Computed values

Q: What does DFT-r2SCAN give for monoclinic CuAuTe2Se2 (P2/c)?
A: The formation energy relative to the convex hull is 51 meV atom⁻¹, the cohesive energy is 2.91 eV/atom, the DOS at EF is 0.03 per eV per atom, the unenhanced Sommerfeld coefficient γ is 0.48 mJ/(mol K²), the calculated density is 7.50 g cm⁻³ and the ΔHf (incl. SOC) is -0.088 eV/atom.

Task: estimate the DFT-r2SCAN result for tetragonal Ba2Rh3IrSn4 (P-4m2).
Answer: formation energy relative to the convex hull 23 meV atom⁻¹, cohesive energy 4.65 eV/atom, DOS at EF 0.60 per eV per atom, unenhanced Sommerfeld coefficient γ 14.1 mJ/(mol K²), calculated density 8.91 g cm⁻³ and ΔHf (incl. SOC) -0.593 eV/atom

Q: What does DFT-r2SCAN give for Pd8Pt2Sb (C2/m)?
A: The formation energy relative to the convex hull is 7 meV atom⁻¹, the cohesive energy is 4.43 eV/atom, the DOS at EF is 1.01 per eV per atom, the unenhanced Sommerfeld coefficient γ is 26.1 mJ/(mol K²), the calculated density is 13.4 g cm⁻³ and the ΔHf (incl. SOC) is -0.180 eV/atom.

Task: estimate the DFT-r2SCAN result for HfTi2Ni2Pd2As4 (Pm).
Answer: formation energy relative to the convex hull 7 meV atom⁻¹, cohesive energy 4.85 eV/atom, DOS at EF 0.15 per eV per atom, unenhanced Sommerfeld coefficient γ 4.0 mJ/(mol K²), calculated density 8.52 g cm⁻³ and ΔHf (incl. SOC) -0.783 eV/atom

Q: What does r²SCAN+rVV10 give for tetragonal Y4SnSb2 (I-42d)?
A: The formation energy relative to the convex hull is 45 meV atom⁻¹, the cohesive energy is 4.89 eV/atom, the DOS at EF is 0.48 per eV per atom, the unenhanced Sommerfeld coefficient γ is 7.91 mJ/(mol K²), the calculated density is 6.10 g cm⁻³ and the ΔHf (incl. SOC) is -1.113 eV/atom.

Q: What does r²SCAN+U+rVV10 give for Co2IrBr8 (P-1)?
A: The formation energy relative to the convex hull is 24 meV atom⁻¹, the DOS at EF is 0.06 per eV per atom, the unenhanced Sommerfeld coefficient γ is 1.5 mJ/(mol K²), the calculated density is 5.49 g cm⁻³ and the ΔHf (incl. SOC) is -0.490 eV/atom.

Q: What does DFT-r2SCAN give for HoAuPb (F-43m) (remark: 4f levels left out)?
A: The formation energy relative to the convex hull is 0.0 meV atom⁻¹, the DOS at EF is 0.03 per eV per atom, the unenhanced Sommerfeld coefficient γ is 0.24 mJ/(mol K²), the calculated density is 12.26 g cm⁻³ and the ΔHf (incl. SOC) is -0.821 eV/atom.

Q: What does DFT-r2SCAN give for Rh4SiB (C2/c)?
A: The formation energy relative to the convex hull is 42 meV atom⁻¹, the cohesive energy is 5.93 eV/atom, the DOS at EF is 0.56 per eV per atom, the unenhanced Sommerfeld coefficient γ is 7.86 mJ/(mol K²) and the calculated density is 9.48 g cm⁻³.

Task: estimate the DFT-r2SCAN result for tetragonal MnPd14Ag (P4/mmm).
Answer: formation energy relative to the convex hull 7 meV atom⁻¹, cohesive energy 4.07 eV/atom, DOS at EF 1.06 per eV per atom, unenhanced Sommerfeld coefficient γ 40.0 mJ/(mol K²) and calculated density 11.39 g cm⁻³

Task: estimate the DFT-r2SCAN result for orthorhombic LaEuAl2O6 (Imm2).
Answer: formation energy relative to the convex hull 15 meV atom⁻¹, cohesive energy 6.47 eV/atom, DOS at EF 0.08 per eV per atom, unenhanced Sommerfeld coefficient γ 1.9 mJ/(mol K²) and calculated density 6.86 g cm⁻³

Task: estimate the DFT-r2SCAN result for cubic Ni2CoAl (F-43m).
Answer: formation energy relative to the convex hull 111 meV atom⁻¹, cohesive energy 4.68 eV/atom, DOS at EF 0.88 per eV per atom, unenhanced Sommerfeld coefficient γ 8.28 mJ/(mol K²) and calculated density 7.49 g cm⁻³

Task: estimate the DFT-r2SCAN result for rhombohedral Ni4Sb3Te5 (R3).
Answer: formation energy relative to the convex hull 65 meV atom⁻¹, cohesive energy 3.31 eV/atom, DOS at EF 0.51 per eV per atom, unenhanced Sommerfeld coefficient γ 14.5 mJ/(mol K²), calculated density 8.03 g cm⁻³ and ΔHf (incl. SOC) -0.175 eV/atom

Task: estimate the DFT-r2SCAN result for Sc5Ru4Pb (P4/mmm).
Answer: formation energy relative to the convex hull 0.0 meV atom⁻¹, cohesive energy 5.40 eV/atom, DOS at EF 0.41 per eV per atom, unenhanced Sommerfeld coefficient γ 9.8 mJ/(mol K²), calculated density 7.78 g cm⁻³ and ΔHf (incl. SOC) -0.582 eV/atom

Q: What does DFT-r2SCAN give for Fe3Cr12S20 (P-1)?
A: The formation energy relative to the convex hull is 19 meV atom⁻¹, the cohesive energy is 4.23 eV/atom, the DOS at EF is 0.21 per eV per atom, the unenhanced Sommerfeld coefficient γ is 17.1 mJ/(mol K²) and the calculated density is 4.01 g cm⁻³.

Q: What does DFT-r2SCAN give for tetragonal Y2RhPd (P4/mmm)?
A: The formation energy relative to the convex hull is 21 meV atom⁻¹, the cohesive energy is 5.32 eV/atom, the DOS at EF is 0.48 per eV per atom, the unenhanced Sommerfeld coefficient γ is 4.56 mJ/(mol K²) and the calculated density is 7.78 g cm⁻³.

Task: estimate the DFT-r2SCAN result for monoclinic Zr2Ga2Al (C2/m).
Answer: formation energy relative to the convex hull 19 meV atom⁻¹, cohesive energy 4.79 eV/atom, DOS at EF 0.41 per eV per atom, unenhanced Sommerfeld coefficient γ 4.85 mJ/(mol K²) and calculated density 6.33 g cm⁻³

Q: What does DFT-r2SCAN give for tetragonal Ti3Sb (I4/mcm)?
A: The formation energy relative to the convex hull is 78 meV atom⁻¹, the cohesive energy is 4.52 eV/atom, the DOS at EF is 0.72 per eV per atom, the unenhanced Sommerfeld coefficient γ is 6.80 mJ/(mol K²), the calculated density is 6.05 g cm⁻³ and the ΔHf (incl. SOC) is -0.365 eV/atom.

Task: estimate the DFT-r2SCAN result for tetragonal HfVAl2 (P4/mmm).
Answer: formation energy relative to the convex hull 114 meV atom⁻¹, cohesive energy 4.88 eV/atom, DOS at EF 0.44 per eV per atom, unenhanced Sommerfeld coefficient γ 4.12 mJ/(mol K²), calculated density 7.07 g cm⁻³ and ΔHf (incl. SOC) -0.331 eV/atom

Task: estimate the DFT-r2SCAN result for hexagonal Ni6Si2B (P-62m).
Answer: formation energy relative to the convex hull 0.0 meV atom⁻¹, cohesive energy 5.29 eV/atom, DOS at EF 0.41 per eV per atom, unenhanced Sommerfeld coefficient γ 8.73 mJ/(mol K²) and calculated density 7.73 g cm⁻³

Q: What does DFT-r2SCAN give for monoclinic LaCuAg (C2/m)?
A: The formation energy relative to the convex hull is 22 meV atom⁻¹, the cohesive energy is 3.79 eV/atom, the DOS at EF is 0.63 per eV per atom, the unenhanced Sommerfeld coefficient γ is 4.50 mJ/(mol K²) and the calculated density is 7.80 g cm⁻³.

Q: What does DFT-r2SCAN give for Pd5GaSe (P4/mmm)?
A: The formation energy relative to the convex hull is 23 meV atom⁻¹, the cohesive energy is 4.08 eV/atom, the DOS at EF is 0.54 per eV per atom, the unenhanced Sommerfeld coefficient γ is 8.89 mJ/(mol K²) and the calculated density is 10.2 g cm⁻³.

Q: What does r²SCAN+rVV10 give for orthorhombic Cs2RbSnSb2 (Ibam)?
A: The formation energy relative to the convex hull is 75 meV atom⁻¹, the cohesive energy is 2.40 eV/atom, the DOS at EF is 0.36 per eV per atom, the unenhanced Sommerfeld coefficient γ is 5.10 mJ/(mol K²), the calculated density is 4.42 g cm⁻³ and the ΔHf (incl. SOC) is -0.499 eV/atom.

Task: estimate the r²SCAN+rVV10 result for monoclinic La4PdPTe2 (P2/m).
Answer: formation energy relative to the convex hull 74 meV atom⁻¹, cohesive energy 5.29 eV/atom, DOS at EF 0.69 per eV per atom, unenhanced Sommerfeld coefficient γ 13.04 mJ/(mol K²), calculated density 6.41 g cm⁻³ and ΔHf (incl. SOC) -1.548 eV/atom

Task: estimate the DFT-r2SCAN result for 2H-Au.
Answer: formation energy relative to the convex hull 4 meV atom⁻¹, cohesive energy 3.42 eV/atom, DOS at EF 0.28 per eV per atom, unenhanced Sommerfeld coefficient γ 0.66 mJ/(mol K²), calculated density 18.62 g cm⁻³ and ΔHf (incl. SOC) 0.005 eV/atom
Experiment gives Au (Fm-3m) a cohesive energy of 364.7 kJ/mol and a Sommerfeld coefficient of 0.71 mJ/(mol K²). Experiment gives Au (native gold, Fm-3m) a density of 19.3 g/cm³.

Task: estimate the DFT-r2SCAN result for Na5Sn2 (R-3m).
Answer: formation energy relative to the convex hull 0.0 meV atom⁻¹, cohesive energy 1.94 eV/atom, DOS at EF 0.25 per eV per atom, unenhanced Sommerfeld coefficient γ 4.20 mJ/(mol K²), calculated density 3.11 g cm⁻³ and ΔHf (incl. SOC) -0.242 eV/atom

Task: estimate the DFT-r2SCAN result for tetragonal ScZrRuRh (P4mm).
Answer: formation energy relative to the convex hull 29 meV atom⁻¹, cohesive energy 6.23 eV/atom, DOS at EF 0.31 per eV per atom, unenhanced Sommerfeld coefficient γ 2.88 mJ/(mol K²) and calculated density 8.30 g cm⁻³

Q: What does DFT-r2SCAN give for YSc2Ga2 (P4/mbm)?
A: The formation energy relative to the convex hull is 120 meV atom⁻¹, the cohesive energy is 4.11 eV/atom, the DOS at EF is 0.43 per eV per atom, the unenhanced Sommerfeld coefficient γ is 5.00 mJ/(mol K²) and the calculated density is 4.80 g cm⁻³.

Q: What does DFT-r2SCAN give for hexagonal ScPdSi (P-62m)?
A: The formation energy relative to the convex hull is 0.0 meV atom⁻¹, the cohesive energy is 5.27 eV/atom, the DOS at EF is 0.54 per eV per atom, the unenhanced Sommerfeld coefficient γ is 3.78 mJ/(mol K²) and the calculated density is 6.08 g cm⁻³.
Experimentally, ScPdSi (Pnma) has a Sommerfeld coefficient of 4.89 mJ/(mol K²) (from 1.9 to 6 K, from the heat capacity, on a polycrystal).

Task: estimate the DFT-r2SCAN result for hexagonal UCoAl4 (P-62m).
Answer: formation energy relative to the convex hull 25 meV atom⁻¹, cohesive energy 4.44 eV/atom, DOS at EF 0.53 per eV per atom, unenhanced Sommerfeld coefficient γ 7.50 mJ/(mol K²), calculated density 6.81 g cm⁻³ and ΔHf (incl. SOC) -0.363 eV/atom

Task: estimate the r²SCAN+rVV10 result for rhombohedral Cs2NaPa3S8 (R3m).
Answer: formation energy relative to the convex hull 75 meV atom⁻¹, cohesive energy 5.18 eV/atom, DOS at EF 0.22 per eV per atom, unenhanced Sommerfeld coefficient γ 7.4 mJ/(mol K²), calculated density 4.25 g cm⁻³ and ΔHf (incl. SOC) -1.772 eV/atom

Task: estimate the DFT-r2SCAN result for Nb2Fe3Ge (R-3m).
Answer: formation energy relative to the convex hull 29 meV atom⁻¹, cohesive energy 5.35 eV/atom, DOS at EF 1.02 per eV per atom, unenhanced Sommerfeld coefficient γ 14.40 mJ/(mol K²) and calculated density 8.47 g cm⁻³

Q: What does r²SCAN+rVV10 give for tetragonal LaCrC (P4/nmm)?
A: The formation energy relative to the convex hull is 58 meV atom⁻¹, the cohesive energy is 5.37 eV/atom, the DOS at EF is 0.68 per eV per atom, the unenhanced Sommerfeld coefficient γ is 4.80 mJ/(mol K²) and the calculated density is 6.39 g cm⁻³.